First-principles data

According to r2SCAN+U, tetragonal BiCeO2Cl2 (space group No. 99) has a mean atomic volume of 18.9 Å^3/atom. At the r²SCAN level, AgMg2AlS4 (space group I-42m) shows a mean atomic volume of 22.0 Å^3/atom. According to r²SCAN, tetragonal SnAg2MgS4 (space group No. 111) ((001) plane strained biaxially by -3%) has a mean atomic volume of 23.4 Å^3/atom. At the r²SCAN level, orthorhombic SnZn2SiN4 (space group No. 31) shows a mean atomic volume of 11.8 Å^3/atom. At the r²SCAN level, rhombohedral Al2In3NSb4 (space group No. 160) shows a mean atomic volume of 28.6 Å^3/atom. According to r²SCAN, tetragonal PtZr5 (space group No. 123) has a mean atomic volume of 21.7 Å^3/atom. According to SCAN+rVV10, monoclinic RhClBr2 (space group No. 12) has a mean atomic volume of 24.7 Å^3/atom. According to r²SCAN, orthorhombic PtCr2B2 (space group No. 71) (remark: not the ground state; doubtful) has a mean atomic volume of 10.1 Å^3/atom. According to SCAN, cubic perovskite calcium zirconium trioxide has a mean atomic volume of 13.9 Å^3/atom. When CaZrO3 (Pm-3m) is measured, the volume is 12.99 Å³/atom (diffraction). According to r²SCAN, Ba4PdPt3Te4 (space group C2) has a mean atomic volume of 29.3 Å^3/atom. At the r²SCAN level, a random solid solution of CoCrB (space group No. 140) shows a mean atomic volume of 9.0 Å^3/atom. According to r²SCAN, monoclinic Al2Pd8Sb (space group No. 12) has a mean atomic volume of 15.3 Å^3/atom. At the HSE03+SOC level, cubic Cr4TaTi (space group No. 216) shows a mean atomic volume of 13.2 Å^3/atom. At the r²SCAN level, orthorhombic VMnMg2N4 (space group No. 31) shows a mean atomic volume of 11.8 Å^3/atom. According to r²SCAN, monoclinic Pb2KIO6 (space group No. 14) has a mean atomic volume of 16.2 Å^3/atom. At the HSE06 level, tetragonal CuTi2Ge (space group No. 123) shows a mean atomic volume of 14.8 Å^3/atom. According to r²SCAN, tetragonal Cu2SrO2 (space group No. 141) (+2.25% uniaxial strain parallel to [110]) has a mean atomic volume of 14.8 Å^3/atom. At the LDA level, ZrMoGeS6 (space group P3m1) shows a mean atomic volume of 18.2 Å^3/atom. According to PET-OMat-S (machine-learned potential), monoclinic Cd4Mg2S4TeSe (space group No. 8) has a mean atomic volume of 27.3 Å^3/atom. According to vdW-DF-cx, tetragonal ZrYGe (space group No. 129) has a mean atomic volume of 22.5 Å^3/atom. At the GGA-PBEsol level, tetragonal Ag5TaMg4 (space group No. 123) shows a mean atomic volume of 17.4 Å^3/atom. According to r2SCAN+rVV10, tetragonal HgFrBr2Cl (space group No. 123) has a mean atomic volume of 33.0 Å^3/atom. According to r²SCAN, Zr2TaC3 (space group I4/mmm) has a mean atomic volume of 12.3 Å^3/atom. At the r²SCAN level, hexagonal AuScGe (space group No. 189) shows a mean atomic volume of 18.2 Å^3/atom. When AuScGe (P63mc) is measured, the volume is 18.34 Å³/atom (diffraction). According to GGA-PBEsol, magnetite (ferrosoferric oxide) (space group No. 227) (-1.5% uniaxial strain parallel to [001]) (remark: doubtful) has a mean atomic volume of 9.3 Å^3/atom. As measured, unstrained Fe3O4 (Fd-3m) has a volume of 10.56 Å³/atom (diffraction). According to r2SCAN+rVV10, MgAl2Te2Se2 (space group P1) has a mean atomic volume of 28.7 Å^3/atom. At the PET-MAD-S 1.6 (machine-learned potential) level, orthorhombic InLa2Si2 (space group No. 71) shows a mean atomic volume of 25.2 Å^3/atom. At the r2SCAN+rVV10 level, triclinic C18H16O4S2 (space group No. 2) shows a mean atomic volume of 9.3 Å^3/atom. Experimentally, it has a volume of 10.18 Å³/atom (293 K, diffraction). At the r²SCAN level, orthorhombic Mg14CuCaO16 (space group No. 47) shows a mean atomic volume of 9.6 Å^3/atom. At the OFR2 level, cubic CrW7 (space group No. 229) shows a mean atomic volume of 15.2 Å^3/atom. At the r²SCAN level, monoclinic BaGdF5 (barium gadolinium fluoride) (space group No. 15) shows a mean atomic volume of 15.4 Å^3/atom. At the MACE-MPA-0 (machine-learned potential) level, rhombohedral Cr2Ti2HfN5 (space group No. 160) (R3m ordering, 10% unlike pairs) (remark: not the ground state) shows a mean atomic volume of 9.7 Å^3/atom.